Simulation summary

HSE06 predicts that a missing sulfur atom (v_{S}) in CuZn2AlS4 (space group I-42m, #121) has a transition level above valence band (+2/0) of 0.93 eV, a transition level below conduction band (+2/0) of 2.15 eV, a transition level above valence band (0/-1) of 2.45 eV, a transition level below conduction band (0/-1) of 0.63 eV, a transition level above valence band (-1/-2) of 2.96 eV and a transition level below conduction band (-1/-2) of 0.12 eV.
r2SCAN gives HfAgIn2 (space group P4/mmm, #123) an electrons per atom (filled shells, Hf 5d) of 3.3, a band centre from the Fermi level (filled shells, Hf 5d) of -2.00 eV, an electrons per atom (filled shells, Ag 4d) of 9.7, a band centre from the Fermi level (filled shells, Ag 4d) of -5.17 eV, an electrons per atom (filled shells, In 5s) of 1.1 and a band centre from the Fermi level (filled shells, In 5s) of -6.11 eV.
r2SCAN gives Sc2MgPt9 (space group P4/mmm, #123) a unscreened plasma energy of free electrons of 4.92 eV, a least unscreened plasma energy over polarisations of 4.36 eV, a lowest plasmon of 21.28 eV, a sunlight absorbed by an opaque piece of 39 %, a daylight through a 10 nm film of 12 % and a width of hyperbolic range of 0.00 eV.
r2SCAN+rVV10 with HSE06 band edges predicts that silicon replacing phosphorus (Si_{P}) in NaP15 (space group P-1, #2) (2i Wyckoff site with reduced coordinates (0.34, 0.69, 0.93)) (remark: further charges may be stable) has a zero phonon line (electron capture at charge 0) of 1.11 eV, a relaxation energy (electron capture at charge 0) of 0.26 eV, a mean phonon energy (electron capture at charge 0) of 26 meV, a lower bound on the Huang Rhys factor (electron capture at charge 0) of 10.2, a classical barrier to nonradiative capture (electron capture at charge 0) of 0.69 eV and an emission peak if radiative (electron capture at charge 0) of 0.85 eV.
r2SCAN predicts that the (101) surface of K3SnOF5 (space group P21) has a surface energy of 0.33 J/m2.
r2SCAN+rVV10 gives the (102) surface of CuHg2GaTe4 (space group I-42m) a surface energy of 0.37 J/m2.
r2SCAN gives Ti2PdNi3Al2 (space group P3m1, #156) a lattice constant a of 4.040 Å, a lattice constant c of 7.787 Å, a density of 6.520 g/cm³, a mean distance to the nearest neighbour of 2.442 Å, a shortest distance from Pd to its first shell of neighbours of 2.496 Å and a longest distance from Pd to its first shell of neighbours of 2.741 Å.
r2SCAN gives Hf4Fe5Al (space group P4/mmm) a Curie temperature of 576 K and a mean field temperature of 855 K.
r2SCAN+rVV10 shifted to the HSE06 gap gives monoclinic thallium gallium disulfide a refractive index at long wavelengths of 2.54, an electronic permittivity of 6.47, a refractive index at 589 nm of 2.72, a birefringence at long wavelengths of 0.090, a birefringence at 589 nm of 0.117 and an onset of direct absorption at 1 per μm of 2.97 eV. Experimentally, it has a refractive index of 2.55 (at 1100 nm, in the basal plane, 300 K, reflection and transmission) and an electronic permittivity of 6.35 (in the basal plane, 300 K, Wemple-DiDomenico fit to the visible and near-infrared index).
r2SCAN gives Fe3Pd4 (space group I4/mmm, #139) a bulk modulus of 172 GPa.
r2SCAN predicts that SrCoGa4 (space group Pmma, #51) has a permittivity at 633 nm (ε1) of 4.2 and a permittivity at 633 nm (ε2) of 26.
HSE06 predicts that a neutral missing carbon atom (v_{C}) (next to 3 Ta and 2 Ti) in Ta3TiC3Si (space group Cm, #8) (24-atom simulation cell, with respect to the elemental phases) (remark: doubtful: it includes the strain energy of another functional's geometry) has a formation energy of 1.40 eV.
r2SCAN gives YRhGa5 (space group P4/mmm, #123) a volume of 17.9 Å³/atom.
r2SCAN gives AgZn2InSe4 (space group I-42m, #121) a lowest optical phonon at the zone centre (negative if imaginary) of 45.06 cm⁻¹.
r2SCAN gives YNbRu2 (space group P4/mmm, #123) a field gradient Vzz (Y) of -2.92 ×10²¹ V/m², a field gradient's asymmetry (Y) of 0.00, a field gradient Vzz (Nb) of -0.27 ×10²¹ V/m², a field gradient's asymmetry (Nb) of 0.00, a quadrupole coupling size (Nb) of 2.08 MHz and a highest NQR line (Nb) of 0.346 MHz.
r2SCAN predicts that gold(III) oxide (space group Fdd2, #43) (calculated at 300 K) has a lattice thermal conductivity within one 100 nm grain (a) of 22 W/(m K), a lattice thermal conductivity within one 100 nm grain (b) of 14 W/(m K) and a lattice thermal conductivity within one 100 nm grain (c) of 7.7 W/(m K).
r2SCAN gives barium titanium germanate (space group P4bm, #100) a mean electron effective mass of 4.00 m_e.
r2SCAN+rVV10 predicts that AgCdGaTe3 (space group I-42d, #122) has a density of 5.90 g/cm³, an energy above competing phases of 10 meV/atom and a cohesive energy of 2.87 eV/atom.
r2SCAN gives the (110) facet of HgZn7Te8 (space group F-43m, #216) a surface energy of 0.28 J/m2.
r2SCAN+U predicts that manganese metavanadate (space group C2/c, #15) has a mean electron effective mass of 4.90 m_e.
r2SCAN gives lanthanum tungsten nitride (space group P4mm, #99) an interband onset of 0.34 eV, a sunlight absorbed by an opaque piece of 69 %, a daylight through a 10 nm film of 60 %, a width of hyperbolic range of 0.00 eV and a mean interband ε2 from 800 to 2500 nm of 4.2.
r2SCAN gives KNaAl2O(AsO4)2 (space group Pnma, #62) an isochoric specific heat at 298 K of 0.650 J/(g K).
r2SCAN gives Sr3Zn2Ga4 (space group C2/m, #12) an absorption of a small sphere in water (400 to 700 nm) of 25 μm²/μm³ and an absorption of a small sphere in water (700 to 1350 nm) of 7.1 μm²/μm³.
r2SCAN+rVV10 predicts that strontium indium sulfide (space group I422, #97) has a bulk modulus of 38 GPa.
r2SCAN gives Sc3RuPd2 (space group P4/mmm, #123) a plasma frequency of 5.07 eV, a rms Fermi velocity of 5.67 ×10⁵ m/s, a resistivity times mean free path of 11.7 ×10⁻¹⁶ Ω m², a lowest plasma frequency of 4.48 eV, a highest plasma frequency of 6.08 eV and a resistivity times mean free path along best axis of 8.15 ×10⁻¹⁶ Ω m².
r2SCAN+SOC gives electrons in half-Heusler niobium iron antimonide (remark: The undoped crystal's own electrons and holes change the coefficient by 10 μV/K or more up to 10¹⁸ per cm³ at 600 K and up to 10¹⁹ at 900 K, and the second set's often at heavier doping and lower temperature too. Those values hang on the gap, and on giving electrons and holes the same relaxation time. HSE06 gives these bands a gap of 1.25 eV) a highest power factor over relaxation time (300 K) of 7.6 ×10¹⁰ W/(m K² s), a highest power factor over relaxation time (600 K) of 21 ×10¹⁰ W/(m K² s) and a highest power factor over relaxation time (900 K) of 36 ×10¹⁰ W/(m K² s).
r2SCAN predicts that Mg5PdAu6 (space group Immm, #71) has a resistivity times mean free path along worst axis of 12.8 ×10⁻¹⁶ Ω m².
r2SCAN+rVV10 gives a neutral missing sulfur atom (v_{S}) in low-temperature germanium disulfide (space group Fdd2, #43) (16b position, fractional coordinates (0.09, 0.27, 0.41), sulfur-rich conditions) a unrelaxed formation energy of 2.26 eV and a change of net moment of 0.0 μB.
PBEsol gives YHfTiIr2 (space group F222, #22) a density of states within about 0.4 eV of the Fermi level of 0.840 states/eV per atom, a highest zone-centre vibration of the computed cell of 287.2 cm⁻¹ and an energy of mixing from YTi2Ir2 and YHf2Ir2 in the I4/mmm structure of 22.86 meV/atom.
r2SCAN predicts that Cu2MnSiS4 (space group I-42m, #121) (remark: without LO-TO splitting) has a highest zone-center phonon frequency of 497 cm-1.
r2SCAN predicts that Mg5Al2Sn (space group I4/mcm) has a plasma frequency of 5.17 eV, a rms Fermi velocity of 6.98 ×10⁵ m/s, a resistivity times mean free path of 14.0 ×10⁻¹⁶ Ω m², a lowest plasma frequency of 4.85 eV, a highest plasma frequency of 5.32 eV and a resistivity times mean free path along best axis of 13.0 ×10⁻¹⁶ Ω m².
r2SCAN+U gives CsRbMnF5 (space group Pmmm, #47) an electrons per atom (filled shells, Cs 5p) of 6.0, a band centre from the valence band top (filled shells, Cs 5p) of -6.67 eV, an electrons per atom (filled shells, Rb 4p) of 6.0, a band centre from the valence band top (filled shells, Rb 4p) of -9.05 eV, an electrons per atom (filled shells, Mn 3d) of 4.8 and a band centre from the valence band top (filled shells, Mn 3d) of -3.45 eV.